| Crystal | Space group | Case | Method | Result | experiment |
|---|---|---|---|---|---|
| Cu2Pd5 | C2/m | constrained to the Pt2Pd5 lattice | r2SCAN meta-GGA | avg. NN distance rNN 2.720 Å; average distance from the Cu site to its 12 nearest neighbors 2.757 Å | - |
| CeSi | Pnma | - | vdW-DF3-opt2 | average volume per atom 23 Å³ per atom | volume 24.42 Å³/atom (diffraction) |